Calculated properties

Sr2SeF2 [I4/mmm]; PET-MAD-S 1.6+D3(BJ) (machine-learned potential); frequency of the lowest Γ-point optical mode (negative values denote imaginary frequencies) 102.3 cm-1; mean κ_lat (T = 300 K) 6.149 W/m-K; in-plane (⊥ c) lattice thermal conductivity at 300 K 7.402 W/m-K; lattice thermal conductivity κ_L along c at 300 K 3.642 W/m-K; Tr(κ_L)/3 at 300 K with zero isotopic mass variance 6.261 W/m-K
copper magnesium oxide (CuMg₅O₆) [C2/m], at 300 kelvin; r2SCAN; frequency at which the normalised accumulated lattice thermal conductivity for 100 nm crystallites reaches 50% 143 cm-1; frequency at which the normalised accumulated lattice thermal conductivity for 100 nm crystallites reaches 90% 395 cm-1
wolframite-type NiMoO4 [P2/c], +2% biaxial strain in the (010) plane; optB88-vdW (remark: not the ground state); maximum local spin moment 1.528 Bohr magnetons; vs expt.: unstrained NiMoO4 (C2/m): ordered moment = 1.62 μB (for Ni, 1.5 K, neutron powder diffraction)
Zr-Ta-Mn-Ru compound ZrTaMnRu [P4mm]; r2SCAN; volume-normalized absorption cross section of a small nanosphere in water (400–700 nm) 7.6 μm²/μm³; volume-normalized absorption cross section of a small nanosphere in water (700–1350 nm) 3.7 μm²/μm³
cubic hafnium(IV) nitride [I4̄3d]; r2SCAN; splitting of the top two valence bands 0.00 eV
cubic strontium zirconate (100) deposited on barium molybdate (001); r2SCAN+rVV10; work per unit area to separate the interface into two free surfaces 1.35 J m-2; shortest interfacial contact distance 2.28 angstrom; dipole potential step across the interface -0.0911 eV
double perovskite strontium gadolinium tantalate; HSE06; theoretical energy band gap 5.29 eV
Ta2Se [P4/nmm], Ge substituting for Ta (13-fold site), 6.25% Ge; r2SCAN+D3(BJ); lattice constant a 3.378 angstrom; c 9.917 angstrom; average distance from the impurity site to the 13 nearest atoms 2.997 angstrom; relative change in volume per atom 0.986 %
Pt-Au-Zn compound PtAuZn₆ [R3̄m]; r2SCAN; imaginary part of the dielectric constant due to interband transitions at 3 eV 13; imaginary part of the dielectric constant due to interband transitions at 5 eV 5.1
Ir₂Si(001) deposited on palladium monosilicide (101); r2SCAN+rVV10; work per unit area to separate the interface into two free surfaces 3.13 J m-2; shortest interfacial contact distance 2.28 angstrom; contact potential difference Φ(Ir₂Si) − Φ(PdSi) 0.420 eV
Na-Ir-In compound NaIrIn₃ [Cmmm]; r2SCAN; unscreened plasma frequency 3.92 eV; v_F,rms 6.01 ×10⁵ m/s; ρλ 20.3 ×10⁻¹⁶ Ω m²; lowest free-carrier plasma energy 3.16 eV; maximum Drude plasma frequency 4.61 eV; electrical resistivity times electron mean free path (ρ·λ) for transport along the best axis 15.3 ×10⁻¹⁶ Ω m²
Mg-Sc-In compound MgSc₄In₃ [Pmma], neutral In monovacancy (site 3 of 3), periodic cell with 32 atoms; r2SCAN+D3(BJ)-ATM+SOC; average DOS within approximately ±0.4 eV of the Fermi level 0.817 states/eV per atom